DFT results

NaLiRuCl$_6$ (P$\bar{3}$1c) by r2SCAN => E$_{form}$ -1.3 eV per atom
Sr$_2$CaWO$_6$ (P2$_1$/c) by r2SCAN+U => E$_{form}$ -3.1 eV per atom
CrPd$_9$Al$_2$ (P4/mmm) by r2SCAN => E$_{form}$ -0.5 eV per atom
In$_2$Ga$_3$N$_5$ (R3m) by BLYP (remark: doubtful: it includes the strain energy of another functional's geometry) => E$_{form}$ -0.2 eV per atom
Pd$_2$Ni$_2$GeTa (P4mm) by HSE06 (remark: doubtful: it includes the strain energy of another functional's geometry) => E$_{form}$ -0.3 eV per atom
ScTiSnN (P$\bar{6}$m2) by SevenNet-0 (machine-learned potential) => E$_{form}$ -1.2 eV per atom
Pt3Al (I4/mcm) by PET-OMAD-S (machine-learned potential) => E$_{form}$ -0.7 eV per atom; vs lab value: Pt3Al (P4/mbm): formation enthalpy -280 kJ/mol (quoted from the de Boer 1988 and Pretorius 1991 compilations)
Tl$_2$NbO$_3$F (I4mm) by HSE06 => E$_{form}$ -2.1 eV per atom
TiTa3C (Pmn21) by r2SCAN => E$_{form}$ -0.4 eV per atom
SiTe$_3$ (P2$_1$/c) by r2SCAN => E$_{form}$ -0.1 eV per atom
La$_8$Ag$_2$Zn (C2/m) by r2SCAN => E$_{form}$ -0.2 eV per atom
BaCa$_3$Ti$_4$O$_{12}$ (I4mm) by r2SCANh => E$_{form}$ -3.4 eV per atom